DFT results

1. SnPbSb2O4ICl in Cm, 2/2 SL: LDA electron effective mass 0.38 m₀
2. SrZrO3 in Pnma: r²SCAN root mean square displacement (RMSD) of O along the crystallographic a axis at 298 K 0.092 angstrom, rms displacement of O along the b axis at 298 K 0.090 angstrom, rms displacement of O along c at 298 K 0.087 angstrom
3. ErNiIn in P-62m: r²SCAN superconducting gap parameter Δ without local 4f moments 0.19 meV, relative width of the SC gap distribution (4f moments ignored) 51 %, λL (no 4f moments) 64 nm, SC coherence length (4f electrons treated as nonmagnetic) 260 nm, electronic specific heat coefficient γ including electron-phonon enhancement 9.0 mJ/(K² mol of formula units), N_↑(EF) + N_↓(EF) 0.82 per eV per atom
4. La2MnInS5 in Cmc2_1: r²SCAN volume 23 Å³/atom
5. MgTi3Pd12 in P4/mmm: r²SCAN ε1 at 633 nm -7.2, ε″(633 nm) 47
6. fcc elemental silver, +1.5% (110) biaxial strain: SCC-DFTB (tight binding) electronic DOS in a window of about ±0.2 eV centered on the Fermi energy 0.339 states/eV per atom, mean Fermi velocity ⟨vF⟩ 11.66 10⁵ m/s, strain-induced change in total energy 2.805 meV atom⁻¹, avg. in-plane stress (+ = tension) 1.630 GPa
7. Ba4PtTi2O10 in Cmce, O_{i}: r2SCAN with HSE06 band edges (remark: further charges may be stable) PL band width W(300 K) for hole capture by the -2 state 0.50 eV
8. Sc3ZrP4 in Cmmm: r²SCAN Sc 3d contribution to N(EF) in states per eV per Sc atom 0.26, Zr 4d contribution to N(EF) in states per eV per Zr atom 0.48, P 3p contribution to N(EF) in states per eV per P atom 0.080
9. Ba3ZrSn2O9 in P-3m1: r²SCAN highest polar LO phonon frequency 739 1/cm
10. SrNb2V2O11 in Cc: r²SCAN calculated minimum direct band gap 2.81 eV; vs experimental value: SrNb2V2O11 (Cm): band gap 2.01 eV (powder, UV-vis diffuse reflectance)
11. YV2Al20 in Fd-3m: r²SCAN average Bader volume per Y atom 15.7 Å3, average Bader volume per V atom 15.0 Å3, average Bader volume per Al atom 16.4 Å3
12. HfIr2B2 in I4/mmm, at the lattice parameters of HfCo2B2: r2SCAN+rVV10 electronic DOS in a window of about ±0.2 eV centered on the Fermi energy 0.351 states/eV per atom
13. VWCr2 in Fm-3m: r²SCAN logarithmic volume derivative of the magnetic moment 5.99
14. Ba3Mg4Sn4 in Immm: r²SCAN solar absorptance of an opaque sample 48 %, visible light transmittance of a 10 nm film 14 %, width of the photon-energy range with hyperbolic dispersion 0.00 eV, mean ε2 over 800–2500 nm (interband only, no Drude term) 9.5
15. Ti6Sb2S in P-62m: r²SCAN rigidity modulus 58.6 GPa, E 153 GPa, ν 0.31, mass per unit volume 6.07 g/cm3, B 131 GPa
16. dinickel germanide in P6_3/mmc, Co_{Ni} (14-fold site), 1-in-24 replacement: MS-B86bl (remark: doubtful: it includes the strain energy of another functional's geometry) substitution energy 0.4 eV
17. ZrCuGe2 in P4/nmm: r²SCAN mass per unit volume 7.55 g/cm3, signed distance to the hull of all other phases (positive above) -15 meV atom⁻¹, E_coh per atom 4.84 eV atom⁻¹, D(EF) 0.40 per eV per atom
18. Au2PdAl in Cmcm: r²SCAN ε2^inter(0.5 eV) 72, ε2^inter(0.75 eV) 44, ε2^inter(1 eV) 34, ε2^inter(1.25 eV) 24, ε2^inter(1.5 eV) 22, ε2^inter(2 eV) 16
19. Na3BaSr2As2P in Amm2: r2SCAN+rVV10 hull distance 7 meV atom⁻¹, E_coh per atom 3.17 eV atom⁻¹, mass per unit volume 3.81 g/cm3
20. TiFe2Co5 in I4/mmm: r²SCAN EFG Vzz (Ti) 0.05 ×10²¹ V/m², ηQ(Ti) 0.00, magnitude of CQ(Ti) 0.303 MHz, Ti NQR frequency ν_NQR (highest line) 0.065 MHz, EFG Vzz (Fe) -0.09 ×10²¹ V/m², ηQ(Fe) 0.00
21. Ta2Co3Zn2 in R-3m: r²SCAN antiferromagnetic transition temperature 226 K, mean-field critical temperature 281 K, Weiss constant θ 115 K, spin wave (SW) bandwidth WSW 185 meV, highest magnon speed 42 km s⁻¹
22. α-silver gallium oxide, Zr_{Ga}, 1-in-7 replacement: HSE06 calculated max. energy gap near EF 1.853 eV, calculated electronic gap between occupied and empty levels 0.000 eV; vs experimental value: undoped AgGaO2 (α, delafossite, R-3m): band gap 2.38 eV
23. Al5P3S3 in Pmm2: r²SCAN elastic modulus c11 138 GPa, elastic modulus c12 15.4 GPa, elastic modulus c13 41.6 GPa, elastic modulus c22 124 GPa, elastic modulus c23 38.4 GPa, elastic modulus c33 88.5 GPa
24. Nb2Te3O11 in P2_12_12: r²SCAN mass per unit volume 4.99 g/cm3